Calculated properties

With r²SCAN+U, harmonic, we obtain for triclinic Li4MoO5 in P-1, No. 2 an upper limit over lower limit of the lowest-frequency gap in the r2SCAN+U phonon spectrum (set to 1 without a gap) of 1, an E_ZPE (r²SCAN+U) of 72.5 meV/atom and a vibrational entropy at 298 K (r2SCAN+U) of 159 J/(mol K).
Calculations on orthorhombic Li4Pb7 in Immm, No. 71 with a learned potential, harmonic, at constant volume, on a structure that the potential relaxed and DFT didn't yield a harmonic heat capacity at 298 K by a learned potential of 263 J/(mol K).
With DFT-PBEsol, we obtain for cubic Ir3RhAl4 in Im-3m, No. 229 a mean linear expansion coefficient α at room temperature of 7.981 ppm/°C, a Grüneisen coefficient at a temperature of 300 K of 2.041, a constant-pressure heat capacity (Cp) at room temperature of 181.92 J/(mol K) and an absolute entropy at 298.15 K of 213.12 J/(mol K).
With PET-OMat, anharmonic (SCPH), at 300 K (on a structure that the potential relaxed and DFT didn't), we obtain for CaCu(CO3)2 in P-1 (temperature: 300) an equilibrium volume at room temperature (SCPH, MLIP) of 11.60 A^3/atom and a lattice vibrational entropy at room temperature (SCPH, ML force field) of 181 J/(mol K).
Calculations on cubic NaI in Fm-3m, No. 225 with DFT-PBE yield a mean linear expansion coefficient α at room temperature of 46.51 ppm/°C, a Grüneisen coefficient at a temperature of 300 K of 1.809, a constant-pressure heat capacity (Cp) at room temperature of 52.82 J/(mol K) and an absolute entropy at 298.15 K of 101.18 J/(mol K). In the lab, NaI (Fm-3m) shows a linear thermal expansion coefficient of 45 10⁻⁶/K (295 K, compiled room-temperature measurements), a Grüneisen parameter of 1.59 (298.15 K, thermodynamic), a heat capacity of 52.5 J/(mol K) (cubic, single crystal) and a standard entropy of 98 J/(mol K) (298 K).
Calculations on fluorite-type BaCl2 with DFT (LDA) yield a min. optical phonon freq. at Γ (imag. as negative) of 144.3 cm-1, a mean linear expansion coefficient α at room temperature of 18.69 ppm/°C, a Grüneisen coefficient at a temperature of 300 K of 1.647, a constant-pressure heat capacity (Cp) at room temperature of 74.16 J/(mol K) and an absolute entropy at 298.15 K of 117.69 J/(mol K). In the lab, BaCl2 (Pnma) shows a heat capacity of 75.14 J/(mol K) and a standard entropy of 30 cal/(mol K) (298 K).
With r²SCAN, harmonic, at constant volume, we obtain for half-Heusler TaFeSb (element: Sb) a molar heat capacity at constant volume at 298 K (harmonic, r²SCAN) of 69.0 J/(mol K).
Calculations on rhombohedral NaMgF3 in R3c, No. 161 with a learned potential, harmonic, on a structure that the potential relaxed and DFT didn't yield an upper-to-lower edge frequency ratio of the lowest phonon band gap (machine-learning potential, 1 if no gap) of 1, a zero-point vibrational energy (ZPVE) from a machine-learning interatomic potential of 53.0 meV/atom and a vibrational entropy at 298 K by a learned potential of 112.5 J/(mol K).
Calculations on ZrCoAs in F-43m with DFT-PBEsol yield a min. optical phonon freq. at Γ (imag. as negative) of 222.8 cm-1, a mean high-frequency relative permittivity of 18.01, a mean linear expansion coefficient α at room temperature of 7.597 ppm/°C, a Grüneisen coefficient at a temperature of 300 K of 1.612, a constant-pressure heat capacity (Cp) at room temperature of 69.54 J/(mol K) and an absolute entropy at 298.15 K of 82.50 J/(mol K).
With DFT-PBEsol, we obtain for AlB2-type ScB2 in P6/mmm, No. 191 a min. optical phonon freq. at Γ (imag. as negative) of 427.5 cm-1, a mean linear expansion coefficient α at room temperature of 5.654 ppm/°C, a basal-plane linear expansion coefficient α_⊥ at room temperature of 4.320 ppm/°C, a linear thermal expansivity along c at room temperature of 8.322 ppm/°C, a Grüneisen coefficient at a temperature of 300 K of 1.240 and a constant-pressure heat capacity (Cp) at room temperature of 48.87 J/(mol K). Measurements on ScB2 (P6/mmm) find a linear thermal expansion coefficient of 7.1 10⁻⁶/K (293 to 873 K, average over directions) and a linear thermal expansion coefficient of 4.9 10⁻⁶/K (along c, 303 to 1373 K).
Calculations on rhombohedral YMg2B6 in R-3m, No. 166 with DFT-PBEsol yield a mean linear expansion coefficient α at room temperature of 7.417 ppm/°C, a Grüneisen coefficient at a temperature of 300 K of 1.284, a constant-pressure heat capacity (Cp) at room temperature of 153.54 J/(mol K) and an absolute entropy at 298.15 K of 117.27 J/(mol K).
With r²SCAN, harmonic, at constant volume, we obtain for cubic perovskite CaNiH3 (element: Ni) a molar heat capacity at constant volume at 298 K (harmonic, r²SCAN) of 63.5 J/(mol K).
Calculations on AlAs with DFT-PBEsol yield a mean linear expansion coefficient α at room temperature of 3.898 ppm/°C, a Grüneisen coefficient at a temperature of 300 K of 0.529, a constant-pressure heat capacity (Cp) at room temperature of 44.24 J/(mol K) and an absolute entropy at 298.15 K of 55.34 J/(mol K). When it is measured, the linear thermal expansion coefficient is 5.2 10⁻⁶/K (sphalerite, 300 to 1100 K, mean, from lattice parameter data), the Grüneisen parameter is 0.66 (high-temperature value, thermal expansion), the heat capacity is 45.8 J/(mol K) (300 K) and the standard entropy is 60.2 J/(mol K) (cubic, 298 K).
With a learned potential, harmonic, on a structure that the potential relaxed and DFT didn't, we obtain for Ba3CaNd8Pd4O20 in I4 (element: Ca) an upper-to-lower edge frequency ratio of the lowest phonon band gap (machine-learning potential, 1 if no gap) of 1.28, a zero-point vibrational energy (ZPVE) from a machine-learning interatomic potential of 51.3 meV/atom, a vibrational entropy at 298 K by a learned potential of 922 J/(mol K), a Ca-projected average phonon frequency ⟨ω⟩ (ML potential) of 150 cm-1 and an rms displacement of Ca along one axis at 298 K from a machine-learned potential of 0.115 Å.
With DFT-PBE, we obtain for rock-salt KBr in Fm-3m (at 3 GPa) a constant-pressure heat capacity (Cp) at room temperature of 49.86 J/(mol K) and an absolute entropy at 298.15 K of 88.32 J/(mol K). When KBr (Fm-3m) at ambient pressure is measured, the heat capacity is 12.3 cal/(mol K) (298 K) and the standard entropy is 95.9 J/(mol K) (298.15 K, evaluated compilation).
With DFT-PBEsol, we obtain for rock-salt HfC a mean linear expansion coefficient α at room temperature of 5.346 ppm/°C, a Grüneisen coefficient at a temperature of 300 K of 1.603, a constant-pressure heat capacity (Cp) at room temperature of 37.90 J/(mol K) and an absolute entropy at 298.15 K of 38.84 J/(mol K). In the lab, HfC (Fm-3m) shows a linear thermal expansion coefficient of 6.6 10⁻⁶/K (fcc), a heat capacity of 34.2 J/(mol K) (293 K) and a standard entropy of 40.1 J/(mol K) (298 K).
With PBEsol, harmonic, at constant volume, we obtain for hexagonal LaPtSb in P6_3mc, No. 186 (element: Sb) a harmonic C_v(298 K) from PBEsol of 72.9 J/(mol K).
Calculations on tetragonal KFeO2 in I-42d, No. 122 with r²SCAN+U, quasi-harmonic to first order, at constant pressure, with the electrons' part, if any yield an isobaric heat capacity Cp at room temperature from r2SCAN with a Hubbard U correction of 82.8 J/(mol K).
With PET-OMAD-S (machine-learned potential), we obtain for NaInSe2 in R-3m a min. optical phonon freq. at Γ (imag. as negative) of 92.90 cm-1, a mean linear expansion coefficient α at room temperature of 19.16 ppm/°C, a basal-plane linear expansion coefficient α_⊥ at room temperature of 18.75 ppm/°C, a linear thermal expansivity along c at room temperature of 19.99 ppm/°C, a Grüneisen coefficient at a temperature of 300 K of 1.345 and a constant-pressure heat capacity (Cp) at room temperature of 98.92 J/(mol K).
Calculations on scheelite SrWO4 in I41/a with PET-OMAD-S (machine-learned potential) yield a mean linear expansion coefficient α at room temperature of 11.52 ppm/°C, a Grüneisen coefficient at a temperature of 300 K of 1.072, a constant-pressure heat capacity (Cp) at room temperature of 117.00 J/(mol K) and an absolute entropy at 298.15 K of 144.00 J/(mol K). When it is measured, the linear thermal expansion coefficient is 18.78 10⁻⁶/K (along c, 303.15 to 773.15 K, dilatometry), the heat capacity is 31.413 cal/(mol K) (298 K) and the standard entropy is 138 J/(mol K) (tetragonal, 298 K).
With r²SCAN+rVV10, harmonic, at constant volume, we obtain for orthorhombic Na3ErCl6 in Fddd, No. 70 a molar heat capacity at constant volume at 298 K (harmonic, r²SCAN) of 237 J/(mol K).
With PET-OMAD-S (machine-learned potential), we obtain for Ga2PSb in P3m1 an absolute entropy at 298.15 K of 133.16 J/(mol K).
With DFT-PBEsol, we obtain for 6H-SiC an absolute entropy at 298.15 K of 17.334 J/(mol K). Experimentally, it has a standard entropy of 16.5 J/(mol K) (6-layer polytype, 298.15 K, evaluated compilation).
With PET-MAD, harmonic (on a structure that the potential relaxed and DFT didn't), we obtain for orthorhombic KZn4As3 in Cmcm, No. 63 an upper-to-lower edge frequency ratio of the lowest phonon band gap (machine-learning potential, 1 if no gap) of 1, a zero-point vibrational energy (ZPVE) from a machine-learning interatomic potential of 23.8 meV/atom, a vibrational entropy at 298 K by a learned potential of 324.0 J/(mol K) and a harmonic heat capacity at 298 K by a learned potential of 192.0 J/(mol K).